## CoMnN2Sr in R3
r2SCAN results
E_form: -0.61 eV/atom

## vaterite LuBO3 in C2/c
r2SCAN+U ΔSCF, scaled to measurement results
estimated energy of the first Ce³⁺ 4f–5d absorption band: 3.39 eV

## BiGaS2 in P2/c
BEEF-vdW results
calculated E_gap: 0.00 eV

## Co3P2Y in Pmmn
r2SCAN results
remark: metallic, and in good metals electrons carry most of the heat
Pugh ratio (K/G): 1.73
longitudinal speed of sound: 6.80 km/s
transverse sound velocity: 3.89 km/s
mean sound velocity vm: 4.32 km/s
Debye temp.: 547 K
minimal lattice thermal conductivity (k_min): 1.5 W/(m·K)

## CuScSi in P-62m
r2SCAN + spin-orbit coupling results
remark: The undoped crystal's own electrons and holes change the coefficient by 10 μV/K or more up to 10²¹ per cm³ at 300 K, up to 10²¹ at 600 K and up to 10²¹ at 900 K, and the second set's often at heavier doping and lower temperature too. Those values, of which some even have their sign reversed, hang on the overlap, and on giving electrons and holes the same relaxation time. r2SCAN can close a real gap. HSE06 gives these bands no gap
Seebeck coefficient S (undoped, DOS scattering, 300 K): -10 μV/K
Seebeck coefficient S (undoped, DOS scattering, 600 K): -14 μV/K
Seebeck coefficient S (undoped, DOS scattering, 900 K): -13 μV/K

## Mg2PdSr2 in C2/c
r2SCAN results
unscreened plasma energy of the conduction electrons: 3.17 eV
unscreened plasma energy (minimum over polarisation directions): 2.48 eV
lowest plasmon energy: 8.26 eV
plasmonic quality factor −ε1/ε2 at 633 nm: 1.1
solar absorptance αs (opaque): 32 %
visible transmittance T_vis at a film thickness of 10 nm: 47 %

## As2Ca2Sr in P-3m1
PBEsol results
calculated E_gap: 1.43 eV

## CoPdZn2 in P4/mmm
r2SCAN + spin-orbit coupling results
spin contribution to the magnetization: 0.34 T

## C7H9CoNO7 in P-1
HSE06 results
highest Co on-site moment magnitude within atom-centered spheres: 2.62 Bohr magnetons

## Br4Cl3Cs3Sn2 in Immm
r2SCAN+rVV10 results
electron effective mass m*: 0.20 m_0

## Ta3Ti2W2 in C2/m
r2SCAN results
electric field gradient (EFG) Vzz at titanium nuclei: -0.76 ×10²¹ V/m²
EFG asymmetry parameter η at the Ti site: 0.77
absolute value of the nuclear quadrupole coupling constant of titanium: 4.55 MHz
highest nuclear quadrupole resonance frequency of titanium: 0.912 MHz
electric field gradient (EFG) Vzz at tungsten nuclei: 10.5 ×10²¹ V/m²
EFG asymmetry parameter η at the W site: 0.34

## baddeleyite (zirconium(IV) oxide)
an optimally tuned hybrid (PBE-based, with a spin-orbit correction) results
calculated band gap indirectness (E_dir − Eg) from the optimally tuned hybrid: 0.05 eV

## Y4N3F in Cmmm
r2SCAN results
unscreened plasma energy of the conduction electrons: 4.51 eV
unscreened plasma energy (minimum over polarisation directions): 3.96 eV
lowest plasmon energy: 2.38 eV
width of the transparent region above the plasmon frequency: 0.25 eV
plasmonic quality factor −ε1/ε2 at 633 nm: 1.1
solar absorptance αs (opaque): 46 %

## K2BaBr6 in P-1
r2SCAN+rVV10 shifted to the HSE06 gap results
refractive index at 589 nm in a direction 34° from the a axis: 1.74
refractive index (589 nm, 53° from c): 1.75
589 nm refractive index along an indicatrix axis inclined at 53° to b: 2.94

## Rh4SnGe3 in Pm
r2SCAN results
cell volume per atom: 16.1 Å³/atom

## manganese(IV) oxide (MnO2) in P42/m
r2SCAN+U shifted to the HSE06 gap results
long-wavelength index of refraction: 2.23
ion-clamped dielectric constant: 4.95
refractive index at 589 nm: 2.36
double refraction at long wavelengths: 0.176
optical anisotropy Δn (589 nm): 0.195
Abbe number Vd: 12
experiment: MnO2 (phase not stated): refractive index = 2.4

## AuHfRh in I4mm
r2SCAN results
N_5d(EF) of Hf in states/(eV·Hf atom): 0.75
N_4d(EF) of Rh in states/(eV·Rh atom): 0.72
N_5d(EF) of Au in states/(eV·Au atom): 0.044

## Cl2GaI in P-1
LDA results
remark: without LO-TO splitting
top zone-centre optical mode: 418 cm-1

## AgLa in Pnma
r2SCAN results
N_5d(EF) of La in states/(eV·La atom): 0.89
N_4f(EF) of La in states/(eV·La atom): 0.094
N_4d(EF) of Ag in states/(eV·Ag atom): 0.035

## MgZr2Ga2 in P4/mbm
Meep, on r2SCAN results
wire-grid polarizer extinction ratio at 248 nm: 33.1 dB
wire-grid polarizer transmittance at 248 nm: 45 %

## Al2SSe2 in Imm2
LDA results
electron effective mass m*: 0.36 m_0

## tetragonal strontium titanium trioxide, copper diffusing interstitially, q=+1
r2SCAN results
barrier to long-range migration in three dimensions: 1.15 eV

## HfMg4N8Nb3 in R-3m
r2SCAN results
ε′(633 nm): 3.3
imaginary permittivity ε″ at 633 nm: 0.48

## sodium monouranate (Na2UO4) in C2/m
r2SCAN+rVV10 results
cell volume per atom: 15.8 Å³/atom
experiment: Na2UO4 (Pccn): volume = 14.49 Å³/atom (diffraction)